| compound | space group | theory | r2SCAN band gap at 300 K [eV] | experiment |
|---|---|---|---|---|
| monoclinic Lu$_{2}$Si$_{2}$O$_{7}$ | #12 | r2SCAN | 4.49 | optical gap = 7.15 eV (10 K, exciton peak in synchrotron VUV luminescence excitation) |